{"formula": "MnRh₂Se₄", "sg": "Fd3̄m, no. 227", "xc": "r²SCAN", "CV at 50 K [J/(mol K)]": 39.9, "CV at 100 K [J/(mol K)]": 104.3, "CV at 200 K [J/(mol K)]": 151.2, "CV at 298 K [J/(mol K)]": 163.1, "CV at 600 K [J/(mol K)]": 171.5, "CV at 1000 K [J/(mol K)]": 173.6}
{"formula": "TaNiB₂", "sg": "Pnma, no. 62", "xc": "r²SCAN", "CV at 50 K [J/(mol K)]": 9.2, "CV at 100 K [J/(mol K)]": 28.8, "CV at 200 K [J/(mol K)]": 55.2, "CV at 298 K [J/(mol K)]": 72.0, "CV at 600 K [J/(mol K)]": 90.8, "CV at 1000 K [J/(mol K)]": 96.4}
{"formula": "RbMnBr₃", "sg": "P6₃cm, no. 185", "xc": "r2SCAN+U+rVV10", "CV at 50 K [J/(mol K)]": 71.5, "CV at 100 K [J/(mol K)]": 104.0, "CV at 200 K [J/(mol K)]": 118.5, "CV at 298 K [J/(mol K)]": 122.0, "CV at 600 K [J/(mol K)]": 124.0, "CV at 1000 K [J/(mol K)]": 124.5}
{"formula": "HgBeSe₂", "sg": "Pna2₁, no. 33", "xc": "r²SCAN", "CV at 50 K [J/(mol K)]": 34.8, "CV at 100 K [J/(mol K)]": 58.8, "CV at 200 K [J/(mol K)]": 80.4, "CV at 298 K [J/(mol K)]": 89.2, "CV at 600 K [J/(mol K)]": 96.8, "CV at 1000 K [J/(mol K)]": 98.8}
{"formula": "AuAsS", "sg": "Pca2₁, no. 29", "xc": "r2SCAN+rVV10", "CV at 50 K [J/(mol K)]": 23.4, "CV at 100 K [J/(mol K)]": 44.1, "CV at 200 K [J/(mol K)]": 63.0, "CV at 298 K [J/(mol K)]": 69.0, "CV at 600 K [J/(mol K)]": 73.2, "CV at 1000 K [J/(mol K)]": 74.4}
{"formula": "TlScS2", "sg": "P63/mmc", "xc": "r²SCAN", "CV at 50 K [J/(mol K)]": 32.8, "CV at 100 K [J/(mol K)]": 61.2, "CV at 200 K [J/(mol K)]": 86.0, "CV at 298 K [J/(mol K)]": 93.2, "CV at 600 K [J/(mol K)]": 98.0, "CV at 1000 K [J/(mol K)]": 99.2}
{"formula": "Mg₂FeIrO₆", "sg": "R3, no. 146", "xc": "r2SCAN+U", "CV at 50 K [J/(mol K)]": 16, "CV at 100 K [J/(mol K)]": 60, "CV at 200 K [J/(mol K)]": 143, "CV at 298 K [J/(mol K)]": 188, "CV at 600 K [J/(mol K)]": 231, "CV at 1000 K [J/(mol K)]": 242}
{"formula": "Na₃BaSr₂Sb₃", "sg": "Amm2, no. 38", "xc": "r2SCAN+rVV10", "CV at 50 K [J/(mol K)]": 107.1, "CV at 100 K [J/(mol K)]": 178.2, "CV at 200 K [J/(mol K)]": 211.5, "CV at 298 K [J/(mol K)]": 218.7, "CV at 600 K [J/(mol K)]": 223.2, "CV at 1000 K [J/(mol K)]": 224.1}
{"formula": "Zn2MoO4(SeO3)", "sg": "P21", "xc": "r²SCAN", "CV at 50 K [J/(mol K)]": 50, "CV at 100 K [J/(mol K)]": 107, "CV at 200 K [J/(mol K)]": 173, "CV at 298 K [J/(mol K)]": 208, "CV at 600 K [J/(mol K)]": 252, "CV at 1000 K [J/(mol K)]": 265}
{"formula": "Ca₂MnRhO₆", "sg": "P2₁/m, no. 11", "xc": "r2SCAN+U", "CV at 50 K [J/(mol K)]": 18, "CV at 100 K [J/(mol K)]": 71, "CV at 200 K [J/(mol K)]": 155, "CV at 298 K [J/(mol K)]": 196, "CV at 600 K [J/(mol K)]": 234, "CV at 1000 K [J/(mol K)]": 244}
{"formula": "SrAlSi", "sg": "P6̄m2, no. 187", "xc": "r²SCAN", "CV at 50 K [J/(mol K)]": 21.0, "CV at 100 K [J/(mol K)]": 43.2, "CV at 200 K [J/(mol K)]": 61.5, "CV at 298 K [J/(mol K)]": 68.1, "CV at 600 K [J/(mol K)]": 72.9, "CV at 1000 K [J/(mol K)]": 74.1}
{"formula": "Yb₂AlSi₂", "sg": "P4/mbm, no. 127", "xc": "r²SCAN", "CV at 50 K [J/(mol K)]": 33.5, "CV at 100 K [J/(mol K)]": 72.0, "CV at 200 K [J/(mol K)]": 105.0, "CV at 298 K [J/(mol K)]": 115.0, "CV at 600 K [J/(mol K)]": 122.0, "CV at 1000 K [J/(mol K)]": 124.0}
{"formula": "SrSb2F12", "sg": "P-1", "xc": "r2SCAN+rVV10", "CV at 50 K [J/(mol K)]": 75, "CV at 100 K [J/(mol K)]": 159, "CV at 200 K [J/(mol K)]": 255, "CV at 298 K [J/(mol K)]": 303, "CV at 600 K [J/(mol K)]": 352, "CV at 1000 K [J/(mol K)]": 366}
{"formula": "ThHTeI", "sg": "R3m, no. 160", "xc": "r2SCAN+rVV10", "CV at 50 K [J/(mol K)]": 39.6, "CV at 100 K [J/(mol K)]": 62.0, "CV at 200 K [J/(mol K)]": 73.2, "CV at 298 K [J/(mol K)]": 80.0, "CV at 600 K [J/(mol K)]": 91.6, "CV at 1000 K [J/(mol K)]": 96.4}
{"formula": "HfP2", "sg": "Pnma", "xc": "r²SCAN", "CV at 50 K [J/(mol K)]": 11.7, "CV at 100 K [J/(mol K)]": 33.6, "CV at 200 K [J/(mol K)]": 58.2, "CV at 298 K [J/(mol K)]": 66.6, "CV at 600 K [J/(mol K)]": 72.6, "CV at 1000 K [J/(mol K)]": 74.1}
{"formula": "Cu₄TiS₄", "sg": "I4̄2m, no. 121", "xc": "r²SCAN", "CV at 50 K [J/(mol K)]": 55.8, "CV at 100 K [J/(mol K)]": 121.5, "CV at 200 K [J/(mol K)]": 181.8, "CV at 298 K [J/(mol K)]": 202.5, "CV at 600 K [J/(mol K)]": 218.7, "CV at 1000 K [J/(mol K)]": 222.3}
{"formula": "Zr₂Ru₃Sb₂", "sg": "R3m, no. 160", "xc": "r²SCAN", "CV at 50 K [J/(mol K)]": 38.5, "CV at 100 K [J/(mol K)]": 107.8, "CV at 200 K [J/(mol K)]": 153.3, "CV at 298 K [J/(mol K)]": 164.5, "CV at 600 K [J/(mol K)]": 172.2, "CV at 1000 K [J/(mol K)]": 173.6}
{"formula": "Sr₃Ce₂PaN₆", "sg": "C2/m, no. 12", "xc": "r²SCAN", "CV at 50 K [J/(mol K)]": 59, "CV at 100 K [J/(mol K)]": 148, "CV at 200 K [J/(mol K)]": 236, "CV at 298 K [J/(mol K)]": 266, "CV at 600 K [J/(mol K)]": 290, "CV at 1000 K [J/(mol K)]": 296}
{"formula": "Na₂ZrGe₂O₇", "sg": "P1̄, no. 2", "xc": "r²SCAN", "CV at 50 K [J/(mol K)]": 40, "CV at 100 K [J/(mol K)]": 107, "CV at 200 K [J/(mol K)]": 188, "CV at 298 K [J/(mol K)]": 229, "CV at 600 K [J/(mol K)]": 276, "CV at 1000 K [J/(mol K)]": 290}
{"formula": "In4Se3", "sg": "Pnnm", "xc": "r2SCAN+rVV10", "CV at 50 K [J/(mol K)]": 89.6, "CV at 100 K [J/(mol K)]": 139.3, "CV at 200 K [J/(mol K)]": 163.8, "CV at 298 K [J/(mol K)]": 169.4, "CV at 600 K [J/(mol K)]": 173.6, "CV at 1000 K [J/(mol K)]": 174.3, "experiment": "heat capacity = 178.2 J/(mol K) (polycrystal, 323 K, differential scanning calorimetry)"}
{"formula": "AuBe₅", "sg": "F4̄3m, no. 216", "xc": "r²SCAN", "CV at 50 K [J/(mol K)]": 15.0, "CV at 100 K [J/(mol K)]": 35.4, "CV at 200 K [J/(mol K)]": 80.4, "CV at 298 K [J/(mol K)]": 108.0, "CV at 600 K [J/(mol K)]": 136.8, "CV at 1000 K [J/(mol K)]": 144.6}
{"formula": "MgFeRhO₄", "sg": "P4₁22, no. 91", "xc": "r2SCAN+U", "CV at 50 K [J/(mol K)]": 9.8, "CV at 100 K [J/(mol K)]": 38.5, "CV at 200 K [J/(mol K)]": 95.9, "CV at 298 K [J/(mol K)]": 128.8, "CV at 600 K [J/(mol K)]": 161.0, "CV at 1000 K [J/(mol K)]": 169.4}
{"formula": "CsNa₃Li₁₂Ge₄O₁₆", "sg": "I4/m, no. 87", "xc": "r²SCAN", "CV at 50 K [J/(mol K)]": 97, "CV at 100 K [J/(mol K)]": 270, "CV at 200 K [J/(mol K)]": 529, "CV at 298 K [J/(mol K)]": 673, "CV at 600 K [J/(mol K)]": 828, "CV at 1000 K [J/(mol K)]": 871}
{"formula": "MnSn(PO₄)₂", "sg": "P2₁/m, no. 11", "xc": "r2SCAN+U", "CV at 50 K [J/(mol K)]": 28, "CV at 100 K [J/(mol K)]": 80, "CV at 200 K [J/(mol K)]": 152, "CV at 298 K [J/(mol K)]": 197, "CV at 600 K [J/(mol K)]": 259, "CV at 1000 K [J/(mol K)]": 283}